Simulation summary

At the r²SCAN+rVV10 level, tetragonal Y3BiMgSe3 (space group P4/mmm) shows a heat of formation of -1.59 eV atom⁻¹.
At the HSE06 level, cubic Ba2LaFeO6 (space group Fm-3m) (remark: not the ground state) shows a heat of formation of -2.43 eV atom⁻¹.
At the HSE06 level, monoclinic C5H10ErNO8 (space group P2_1) shows an optical dielectric constant of 2.55, a refractive index n of 1.60, a n_max − n_min of 0.035, a below-gap reflectance of 0.053 and an electronic polarizability of 17.8 Å³ per formula unit.
When CuAlTe2 (I-42d) is measured, the Debye temperature is 303 K (chalcopyrite). At the r²SCAN+rVV10 level, CuAlTe2 (space group I-42d) shows a K/G of 2.17, a longitudinal sound velocity of 4.23 km/s, a transverse elastic wave velocity vt of 2.26 km/s, a Debye velocity of 2.52 km/s, a Debye temp. of 250 K and a theoretical minimum κL of 0.54 W/(m·K).
According to r2SCAN, tetragonal Ti2AuIn (space group P4/mmm) has a shear modulus of 55.5 GPa, an E of 145 GPa, a lateral contraction ratio ν of 0.31, a theoretical density of 9.45 g/cc, a bulk modulus B of 127 GPa and an elastic anisotropy (universal index) of 1.6.
According to r²SCAN with HSE06 band edges, NbGe2/AlN(000-1) (remark: this method failed its lab check) has an n-type barrier height of 2.57 eV and a p-type barrier height of 3.04 eV.
At the r2SCAN level, a H interstitial adjacent to Sn replacing In in CuAu-type InGaAs2 (ordered arrangement of the alloy atoms) shows a metastable (+/0) thermodynamic transition level above the valence band edge of -0.08 eV.
According to HSE06, monoclinic Cu4ZrSnSe6 (space group Cm) (in the unit cell of Cu4ZrSnS6) has a calculated bandgap of 0.00 eV.
According to r2SCAN, monoclinic Ni4RhCu3 (space group P2/c) has an atomic volume of 11.3 Å³ per atom.
According to r2SCAN, orthorhombic CrRh5 (space group Cmmm) has a Cr magnetic moment of 2.60 μ_B.
At the HSE12 level, rhombohedral CS2 (carbon bisulfide) (space group R-3c) shows a calculated Eg^dir of 4.589 eV.
At the HSE06 with spin-orbit coupling level, zinc-blende SnGe shows an E_inv (HSE06, negative for inverted bands) of -0.30 eV, an energy gap Eg from HSE06 with spin-orbit interaction of 0.00 eV and a HSE06 topological band gap of 0.00 eV.
At the r2SCAN level, monoclinic Y2CoGe2 (space group C2/m) shows a net magnetization of 0.10 μB/atom.
In the lab, unstrained NbCr2 (Fd-3m) shows a volume of 14.13 Å³/atom (diffraction). At the r2SCAN level, cubic Laves phase NbCr2 ([110] axis strained uniaxially by +1%) shows an atomic volume of 13.7 Å³ per atom.
According to r2SCAN, monoclinic Pd8Ga2Bi (space group C2/m) has a reflectance (λ = 450 nm) of 51 %, a reflectance (λ = 550 nm) of 58 %, a reflectance (λ = 633 nm) of 61 % and a reflectance (λ = 650 nm) of 61 %.
According to r2SCAN, CaTaRh (space group P4/nmm) has a density of states at the Fermi energy of 0.56 per eV per atom.
According to r²SCAN+rVV10 with HSE06 band edges, fcc Ni(100) deposited on cubic SrO(100) (remark: this method failed a lab check: a barrier's change between two metals on one substrate) has an n-type barrier height of 1.69 eV and a p-type barrier height of 3.08 eV.
At the r²SCAN+rVV10 level, C16H24Cl2N2O4 (space group P-1) shows a 44 component of the elastic stiffness tensor in Voigt notation of 16.2 GPa, a 55 component of the elastic stiffness tensor in Voigt notation of 10.0 GPa, a 66 component of the elastic stiffness tensor in Voigt notation of 14.3 GPa, a 14 component of the elastic stiffness tensor in Voigt notation of 0.8 GPa, a 15 component of the elastic stiffness tensor in Voigt notation of 2.5 GPa and a 16 component of the elastic stiffness tensor in Voigt notation of 2.0 GPa.
According to r2SCAN, trigonal RbK3Na2As2 (space group P3m1) ([11-20] axis strained uniaxially by -1%) has a ΔE vs. the undeformed cell of 0.324 meV/atom and a tension-positive uniaxial stress of -0.314 GPa.
At the BLYP+D3 level, monoclinic Cd2Hg3S2Se3 (space group Cm) (remark: doubtful: it includes the strain energy of another functional's geometry) shows a heat of formation of -0.55 eV atom⁻¹.
According to r²SCAN+rVV10, monoclinic CeBr2Cl6 (space group C2/c) has a theoretical density of 3.00 g/cc.
At the r²SCAN with HSE06 band edges level, an As vacancy in cubic GaAl3As4 (space group P-43m) (remark: further charges may be stable) shows a (3+/+) thermodynamic transition level above the valence band edge of 0.25 eV, a (3+/+) thermodynamic transition level below the conduction band edge of 1.65 eV, a (+/-) thermodynamic transition level above the valence band edge of 1.06 eV and a (+/-) thermodynamic transition level below the conduction band edge of 0.84 eV.
At the r²SCAN+rVV10 level, triclinic KHg2ScCl8 (space group P-1) shows a nearest-neighbour bond length d(Hg–Cl) of 2.37 angstrom, a nearest-neighbour bond length d(Sc–Cl) of 2.43 angstrom and a nearest-neighbour bond length d(K–Cl) of 3.01 angstrom.
According to HSE06, tetragonal PdCrNbO6 (space group P-42_1m) has a calculated Eg (direct) of 1.51 eV.
According to r2SCAN, trigonal Ti4Pt2Cu3 (space group P-3m1) has a density of states at the Fermi energy of 0.74 per eV per atom.
According to r²SCAN with spin–orbit coupling, Cs2NaCrAs2 (space group Ibam) has a μ_orb of Cr (spins ∥ b) of -0.019 μ_B and an orbital moment of Cr for a-axis magnetisation of -0.020 μ_B.
At the r2SCAN level, monoclinic CaAgBiS3 (space group P2_1/m) shows a b-axis hole effective mass of 0.50 m0 and a hole effective mass at 3 degrees from the crystallographic a direction of 11 m0.
According to PBEsol, trigonal Lu2S2Te (space group P-3m1) has a min. optical phonon freq. at Γ (imag. as negative) of 69.18 1/cm, a direction-averaged optical dielectric constant of 8.630, a lattice thermal conductivity at 300 K, averaged over x, y and z of 2.285 W/(m·K), a lattice contribution to the thermal conductivity normal to the c axis at 300 K of 2.179 W/(m·K), an average lattice thermal conductivity of the isotopically pure crystal at 300 K of 2.299 W/(m·K) and a direction-averaged n(0) of 2.938.
According to r2SCAN, ScMoO4 (space group Pbcn) has an atomic volume of 11.5 Å³ per atom.
At the r2SCAN level, orthorhombic YRuIn2 (space group Cmcm) shows an average volume of yttrium atoms by Bader partitioning of 16.6 Å³, an average volume of ruthenium atoms by Bader partitioning of 23.6 Å³ and an average volume of indium atoms by Bader partitioning of 23.4 Å³.
According to PBEsol with spin–orbit coupling, ScTe2 (space group Immm) has a Fermi-surface rms of the electron group velocity of 0.62 ×10⁶ m/s, an Allen–Dynes logarithmically averaged phonon energy of 13 meV, an Allen–Dynes root-mean-square phonon frequency ω2 of 16 meV, a λ⟨(ħω)²⟩ of 110 meV², an energy below which phonons contribute 50% of the EPC constant λ of 12 meV and a phonon cutoff energy of 30 meV.
At the HSE06 with spin–orbit coupling level, hole carriers in monoclinic C2H3AgN4 (space group C2/c) shows a thermopower at 900 K for a doping level of 1e+18 cm⁻³ of 792 uV/K, a thermopower at 900 K for a doping level of 1e+19 cm⁻³ of 593 uV/K, a thermopower at 900 K for a doping level of 1e+20 cm⁻³ of 395 uV/K and a thermopower at 900 K for a doping level of 1e+21 cm⁻³ of 194 uV/K.